Computed values

formula	space group	theory	remark	result	measured
triclinic MgNiP2O7	P-1	r2SCAN+U	-	antiferromagnetic transition temperature 4.2 K; molecular-field ordering temperature 8.9 K; θCW -8.8 K; bandwidth of the spin-wave dispersion 2.3 meV; maximum spin-wave velocity 1.4 km/s; spin-wave velocity along the slowest direction 0.35 km/s	-
ZrFeCoP2	I-4m2	DFT-r2SCAN	-	antiferromagnetic transition temperature 280 K; molecular-field ordering temperature 366 K; θCW 70 K; bandwidth of the spin-wave dispersion 390 meV	-
tetragonal Tl3Mn2Cl2F5	I4/mmm	r2SCAN+U+rVV10	-	antiferromagnetic transition temperature 38 K; molecular-field ordering temperature 77 K; θCW -85 K; bandwidth of the spin-wave dispersion 8.0 meV; maximum spin-wave velocity 3.2 km/s	-
CoSiO3	Pbca	r2SCAN+U	-	antiferromagnetic transition temperature 26 K; molecular-field ordering temperature 44 K; θCW 29 K; bandwidth of the spin-wave dispersion 13 meV; maximum spin-wave velocity 1.1 km/s; spin-wave velocity along the slowest direction 0.69 km/s	CoSiO3 (phase not stated): Néel temperature = -223 °C
monoclinic La2ScVO6	P21/c	r2SCAN+U	-	antiferromagnetic transition temperature 20 K; molecular-field ordering temperature 26 K; θCW -21 K; bandwidth of the spin-wave dispersion 7.9 meV; maximum spin-wave velocity 3.6 km/s; spin-wave velocity along the slowest direction 2.6 km/s	-
orthorhombic Ti4Nb4Al	Fmmm	DFT-r2SCAN	With all its spins parallel, the crystal lies 7.4 meV per spin above this order in r2SCAN, which is far less than in the model. So its spins don't follow the model, and none of these values can be relied on	antiferromagnetic transition temperature 399 K; molecular-field ordering temperature 543 K; bandwidth of the spin-wave dispersion 375 meV; maximum spin-wave velocity 38 km/s	-
orthorhombic Ti3NiPt2	Cmmm	DFT-r2SCAN	-	antiferromagnetic transition temperature 158 K; molecular-field ordering temperature 322 K; θCW 249 K; bandwidth of the spin-wave dispersion 599 meV; maximum spin-wave velocity 14 km/s	-
orthorhombic Cs2MnV2O6Cl2	Cmm2	r2SCAN+U	-	antiferromagnetic transition temperature 24 K; molecular-field ordering temperature 59 K; θCW -61 K; bandwidth of the spin-wave dispersion 6.1 meV; maximum spin-wave velocity 3.9 km/s	-
monoclinic Fe2InBr8	Cm	r2SCAN+U+rVV10	-	antiferromagnetic transition temperature 28 K; molecular-field ordering temperature 39 K; θCW -17 K; bandwidth of the spin-wave dispersion 5.4 meV; maximum spin-wave velocity 2.6 km/s; spin-wave velocity along the slowest direction 1.5 km/s	-
BaPtGeO6	P312	DFT-r2SCAN	-	antiferromagnetic transition temperature 69 K; molecular-field ordering temperature 93 K; θCW 66 K; bandwidth of the spin-wave dispersion 34 meV; maximum spin-wave velocity 5.1 km/s; spin-wave velocity along the slowest direction 3.1 km/s	-
monoclinic RbVP2S7	C2	r2SCAN+rVV10	-	antiferromagnetic transition temperature 6.7 K; molecular-field ordering temperature 12 K; θCW -14 K; bandwidth of the spin-wave dispersion 3.7 meV; maximum spin-wave velocity 2.4 km/s; spin-wave velocity along the slowest direction 0.80 km/s	-
tetragonal Cs3Mn2Br7	I4/mmm	r2SCAN+U+rVV10	-	antiferromagnetic transition temperature 42 K; molecular-field ordering temperature 86 K; θCW -118 K; bandwidth of the spin-wave dispersion 8.8 meV; maximum spin-wave velocity 4.8 km/s	-
YTiIrO6	C2/c	DFT-r2SCAN	-	antiferromagnetic transition temperature 54 K; molecular-field ordering temperature 78 K; bandwidth of the spin-wave dispersion 42 meV; maximum spin-wave velocity 9.0 km/s	-
Cs2WCl4F2	C2/m	r2SCAN+U+rVV10	-	antiferromagnetic transition temperature 1.9 K; molecular-field ordering temperature 7.0 K; θCW -6.8 K; bandwidth of the spin-wave dispersion 1.8 meV; maximum spin-wave velocity 1.8 km/s	-
MnVF6	P-1	r2SCAN+U	-	antiferromagnetic transition temperature 45 K; molecular-field ordering temperature 69 K; θCW 14 K; bandwidth of the spin-wave dispersion 43 meV; maximum spin-wave velocity 1.8 km/s; spin-wave velocity along the slowest direction 0.92 km/s	-
monoclinic Mn2NbO3(PO4)	Cm	r2SCAN+U	-	antiferromagnetic transition temperature 14 K; molecular-field ordering temperature 29 K; θCW -20 K; bandwidth of the spin-wave dispersion 4.0 meV; maximum spin-wave velocity 0.87 km/s; spin-wave velocity along the slowest direction 0.47 km/s	-
LiFePtO4	Imma	r2SCAN+U	-	antiferromagnetic transition temperature 36 K; molecular-field ordering temperature 90 K; θCW 55 K; bandwidth of the spin-wave dispersion 20 meV; maximum spin-wave velocity 1.4 km/s; spin-wave velocity along the slowest direction 0.50 km/s	-
orthorhombic BiSc2RuO8	Cmmm	DFT-r2SCAN	-	antiferromagnetic transition temperature 30 K; molecular-field ordering temperature 43 K; θCW -43 K; bandwidth of the spin-wave dispersion 23 meV; maximum spin-wave velocity 11 km/s; spin-wave velocity along the slowest direction 8.7 km/s	-
orthorhombic MoFeAs	Pnma	DFT-r2SCAN	With all its spins parallel, the crystal lies 55 meV per spin above this order in r2SCAN, which is far less than in the model. So its spins don't follow the model, and none of these values can be relied on	antiferromagnetic transition temperature 364 K; molecular-field ordering temperature 555 K; θCW -747 K; bandwidth of the spin-wave dispersion 185 meV; maximum spin-wave velocity 72 km/s; spin-wave velocity along the slowest direction 31 km/s	-
orthorhombic Cu(O2)F	Pmn21	DFT-r2SCAN	-	antiferromagnetic transition temperature 203 K; molecular-field ordering temperature 307 K; θCW -256 K; bandwidth of the spin-wave dispersion 242 meV; maximum spin-wave velocity 93 km/s; spin-wave velocity along the slowest direction 30 km/s	-
monoclinic Mn6O7F5	C2	r2SCAN+U	-	antiferromagnetic transition temperature 147 K; molecular-field ordering temperature 234 K; θCW 61 K; bandwidth of the spin-wave dispersion 68 meV; maximum spin-wave velocity 3.7 km/s; spin-wave velocity along the slowest direction 2.7 km/s	-
tetragonal K2NiO2	I4/mmm	r2SCAN+U	-	antiferromagnetic transition temperature 6.3 K; molecular-field ordering temperature 19 K; θCW -29 K; bandwidth of the spin-wave dispersion 4.9 meV; maximum spin-wave velocity 2.0 km/s	-
orthorhombic lithium manganese(III) oxide	Pmmn	DFT-r2SCAN	-	antiferromagnetic transition temperature 220 K; molecular-field ordering temperature 436 K; θCW -478 K; bandwidth of the spin-wave dispersion 62 meV	Néel temperature = 261.5 K (by neutron diffraction, on a powder)
cubic tricobalt tetrasulfide	Fd-3m	DFT-r2SCAN	-	antiferromagnetic transition temperature 248 K; molecular-field ordering temperature 346 K; θCW -281 K; bandwidth of the spin-wave dispersion 69 meV; maximum spin-wave velocity 29 km/s	-